Computed values

ZrCo6Ge6 [Immm] was studied in r²SCAN, where its unscreened plasma energy of free electrons equals 3.00 eV, its least unscreened plasma energy over polarisations equals 1.72 eV, its lowest plasmon equals 19.66 eV, its sunlight absorbed by an opaque piece equals 47 %, its daylight through a 10 nm film equals 28 % and its width of hyperbolic range equals 0.11 eV.
Within r²SCAN, CaTiF6 [Fm-3m] is found to have a density of 2.40 g/cm³.
Hf3ZnAl3 [C2/m] was studied in r²SCAN, where its colour CIELAB (L*) equals 76, its colour CIELAB (a*) equals 0.00, its colour CIELAB (b*) equals 3 and its colour CIELAB (C*) equals 3.
Within HSE, Ba4Fe3Se10 [P21/c] is found to have a computed band gap of 1.39 eV.
Within r²SCAN+rVV10, CsTmCoS3 [Cmcm] (at 300 K) is found to have a median speed (heat carriers along the worst direction) of 1.3 km/s and a median lifetime (heat carriers along the worst direction) of 21 ps.
6H-carborundum [P63mc] (-0.5% biaxial strain in the (10-10) plane) was studied in r²SCAN, where its static permittivity equals 9.9. When unstrained SiC (6H, P63mc) is measured, the static permittivity is 9.66.
Within r²SCAN, Zr2PdGa [Amm2] is found to have a shear modulus of 45.9 GPa, a Young's modulus of 123 GPa, a Poisson ratio of 0.34, a density of 7.79 g/cm³, a hydrostatic bulk modulus of 128 GPa and a universal anisotropy index of 1.5.
Within r²SCAN, ScHf2P2 [P4/mbm] is found to have an electrons per atom (filled shells, Sc 3d) of 2.0, a band centre from the Fermi level (filled shells, Sc 3d) of -1.79 eV, an electrons per atom (filled shells, Hf 5d) of 3.2, a band centre from the Fermi level (filled shells, Hf 5d) of -2.72 eV, an electrons per atom (filled shells, P 3p) of 3.7 and a band centre from the Fermi level (filled shells, P 3p) of -4.22 eV.
Within r²SCAN, Ca2Rh4PtSb3 [P-4m2] is found to have an electrons per atom (filled shells, Rh 4d) of 8.6, a band centre from the Fermi level (filled shells, Rh 4d) of -2.71 eV, an electrons per atom (filled shells, Pt 5d) of 9.1, a band centre from the Fermi level (filled shells, Pt 5d) of -3.21 eV, an electrons per atom (filled shells, Sb 5s) of 1.6 and a band centre from the Fermi level (filled shells, Sb 5s) of -10.40 eV.
a monoclinic Nb2Se3 (10-1)/triclinic HfZrO4 (101) [baddeleyite (-101)] junction was studied in r²SCAN+rVV10, where its shortest distance across equals 2.15 Å and its interface dipole equals 0.45 eV.
Within r²SCAN, YHfGe [I4/mmm] is found to have a volume of 22.7 Å³ per atom.
Sc3VO6 [R3] was studied in GGA-PBEsol, where its volume equals 11.0 Å³ per atom.
Sr4Ga2Si5 [P2/m] was studied in r²SCAN, where its states at the Fermi level per eV per atom of its element (Sr 4d) equals 0.31, its states at the Fermi level per eV per atom of its element (Ga 4s) equals 0.015, its states at the Fermi level per eV per atom of its element (Ga 4p) equals 0.24 and its states at the Fermi level per eV per atom of its element (Si 3p) equals 0.29.
Within r²SCAN, LiHgPO4 [I-4] is found to have a volume of 13.6 Å³ per atom. When LiHgPO4 (P-421m) is measured, the volume is 12.14 Å³/atom (293 K, diffraction).
Within r²SCAN+rVV10, SrUHfS6 [P-31c] is found to have a volume of 26.2 Å³ per atom.
Within r²SCAN+rVV10, a-Hf22.9Zr8.6Zn2.7O65.8 (remark: a learned potential made the glass; this method failed its lab check; its conductivities tend to be low) is found to have a Allen-Feldman thermal conductivity (100 K) of 0.427 W/(m K), a Allen-Feldman thermal conductivity (150 K) of 0.591 W/(m K), a Allen-Feldman thermal conductivity (200 K) of 0.714 W/(m K), a Allen-Feldman thermal conductivity (250 K) of 0.802 W/(m K), a Allen-Feldman thermal conductivity (400 K) of 0.943 W/(m K) and a Allen-Feldman thermal conductivity (500 K) of 0.986 W/(m K).
zirconium(III) iodide [P63/mcm] was studied in PBEsol + SOC, where its electron phonon coupling lambda equals 0.45, its three lowest branches share of lambda equals 16 %, its superconducting temperature equals 0.26 K, its superconducting temperature anisotropic equals 1.2 K, its superconducting temperature by McMillan's formula equals 0.30 K and its superconducting temperature by Allen and Dynes formula equals 0.30 K.
a hexagonal TaB2 (10-12)/tetragonal ZnP2 (001) junction was studied in r²SCAN+rVV10 (remark: this method failed a lab check: work of separation), where its work of separation equals 2.08 J/m².
Within optB86b-vdW, ScInAl2N4 [P2/m] (+2% biaxial strain in the (001) plane) is found to have a computed band gap of 1.86 eV.
Free carriers (electrons) in CuAu2InO6 [C2/c] was studied in HSE06 + SOC, where its Seebeck coefficient at 300 K (doping 1e+18 per cm³) equals -637 μV/K, its Seebeck coefficient at 300 K (doping 1e+19 per cm³) equals -439 μV/K, its Seebeck coefficient at 300 K (doping 1e+20 per cm³) equals -247 μV/K and its Seebeck coefficient at 300 K (doping 1e+21 per cm³) equals -79 μV/K.
Li2VO2(PO4) [Pna21] was studied in r²SCAN, where its isochoric specific heat at 298 K equals 0.877 J/(g K).
Within r²SCAN, Pr2Zn17 [R-3m] (remark: metallic, and in good metals electrons carry most of the heat) is found to have a bulk over shear modulus of 1.46, a longitudinal sound speed of 4.78 km/s, a transverse sound speed of 2.86 km/s, a mean sound speed of 3.16 km/s, a Debye temperature of 374 K and a minimum lattice thermal conductivity of 0.92 W/(m K).
Mo4CrFe3Pt8 [P4/mmm] was studied in r²SCAN, where its shear modulus equals 127 GPa and its Young's modulus equals 325 GPa.
Within r²SCAN, tetragonal iron hemiboride is found to have a shear modulus of 137.6 GPa.